DFT results

Compound; Space group; Case; Functional; Remark; Result; expt.
1L PbI₂ contacted by VSe₂; -; -; r²SCAN+rVV10; -; "unrelaxed interfacial cleavage energy 0.204 J/m²; interface distance d 3.58 Å; work function Φ of the contact 5.24 eV; ΔE_vac on adding the sheet -0.116 eV"; -
silver phosphide Ag₈P; No. 139; -; r²SCAN; -; N(EF) 0.27 per eV per atom; -
sodium chromium selenide NaCrSe₂; No. 166; -; r²SCAN; -; "effective density of states in the valence band at 300 K 9.7e+19 cm^-3; valence-band separation Ev1 − Ev2 within the VBM spin channel 0.00 eV; separation of the valence-band edges of the two spin channels 0.10 eV"; -
magnesium zinc telluride MgZn₃Te₄; No. 215; +3% biaxial strain in the (110) plane, other dimensions held; evGW0@r²SCAN; -; calculated bandgap energy 2.3 eV; unstrained MgZn3Te4 (alloy, F-43m): band gap 2.4 eV (UV-vis-NIR transmittance)
cobalt silicide CoSi₂; No. 140; at 6 GPa; r²SCAN; -; lowest zone-centre optic mode frequency (negative when imaginary) 184.7 cm^-1; -
BiSb₃Se₆; No. 11; -; r²SCAN+rVV10; -; net magnetization 0.0 μB/atom; -
manganese zirconium sulfide MnZr₂S₄; No. 12; -; r²SCAN; -; "Mn–S nearest-neighbor distance 2.50 Å; Zr–S nearest-neighbor distance 2.57 Å"; -
PuPdPH; No. 187; -; r²SCAN; -; "plasma energy ħω_p 1.89 eV; RMS Fermi velocity 1.79 ×10⁵ m/s; ρλ 31.4 ×10⁻¹⁶ Ω m²; plasma frequency along the direction where it is lowest 1.13 eV; maximum plasma energy ħω_p 2.86 eV; ρλ product along the best axis 15.3 ×10⁻¹⁶ Ω m²"; -
spinel HgCr₂S₄; -; -; PBE0; -; calculated smallest valence-to-conduction band separation at the same k-point 1.82 eV; optical gap 1.4 eV (spinel, 298 K)
samarium cobalt germanide SmCoGe₂; No. 63; -; r²SCAN; -; "ε2^inter(3 eV) 13; ε2^inter(5 eV) 12"; -
copper indium aluminum sulfide Cu₂InAlS₄; No. 82; -; r²SCAN; -; "Al–S nearest-neighbor distance 2.27 Å; Cu–S nearest-neighbor distance 2.30 Å; In–S nearest-neighbor distance 2.48 Å"; -
zinc scandium indium fluoride ZnScInF₆; No. 149; -; r²SCAN; -; "Sc–F nearest-neighbor distance 2.03 Å; Zn–F nearest-neighbor distance 2.04 Å; In–F nearest-neighbor distance 2.77 Å"; -
tin tungsten oxide Sn₅W₈O₂₂; No. 176; -; r²SCAN+U; -; ΔEf -1.8 eV/atom; -
silver copper aluminum telluride AgCuAl₂Te₄; No. 82; Teᵢ, in the growth that favours it most; r²SCAN+rVV10 with HSE06 band edges; further charges may be stable; E_form (EF at midgap) 2.09 eV; -
CaMgPtSn intermetallic; No. 36; -; r²SCAN; -; "plasma energy ħω_p 3.85 eV; RMS Fermi velocity 5.96 ×10⁵ m/s; ρλ 21.3 ×10⁻¹⁶ Ω m²; plasma frequency along the direction where it is lowest 3.37 eV; maximum plasma energy ħω_p 4.17 eV; ρλ product along the best axis 18.4 ×10⁻¹⁶ Ω m²"; -
SrTeSe₂; No. 31; -; r²SCAN+rVV10 and r²SCAN; -; "Froehlich coupling parameter of the electron polaron 1.03; electron-polaron binding energy Eb 19 meV; effective mass of the electron polaron 0.70 m0; hole Fröhlich parameter αh 1.10; hole polaron stabilization energy 19 meV; effective mass of the hole polaron 0.66 m0"; -
Nb₂IrZn intermetallic; No. 123; -; r²SCAN; doubtful; ρ(300 K) 35 μΩ-cm; -
MgCd2Y3Au2Ag; Amm2; -; r²SCAN; -; ΔEf -0.6 eV/atom; -
PtS₂(0001) (P-3m1) deposited on La₂O₃(0001) (P-3m1); -; -; r²SCAN+rVV10 with HSE06 band edges; -; "Ev(PtS₂) - Ev(La₂O₃) 0.62 eV; Ec(PtS₂) - Ec(La₂O₃) -3.45 eV"; -
α-Na₂MgPb; -; -; HSE; -; calculated bandgap energy 0.0 eV; band gap 0 eV (metallic, no gap)
NiRu₄Ir intermetallic; No. 38; -; r²SCAN; -; "⟨V_Bader⟩(Ni) 10.6 Å^3; ⟨V_Bader⟩(Ru) 13.4 Å^3; ⟨V_Bader⟩(Ir) 14.9 Å^3"; -
magnesium cadmium zinc selenide MgCd₃Zn₃Se₇; No. 160; -; r²SCAN+D4; -; conduction-band effective mass 0.13 m0; -
lithium ytterbium aluminum chloride LiYbAlCl₆; No. 163; -; r²SCAN shifted to the HSE06 gap + spin-orbit coupling; -; "refractive index n (λ → ∞) 1.77; high-frequency relative permittivity 3.14; n at 589 nm 1.83; zero-frequency electronic birefringence Δn(0) 0.007; optical anisotropy Δn (589 nm) 0.013; νd 9.5"; -
cadmium telluride CdTe; -; diffusion of the Al_Cd-V_Cd complex, -1 charge state; RPA+ on HSE06's orbitals; this method missed its lab check; 3D migration barrier 1.75 eV; -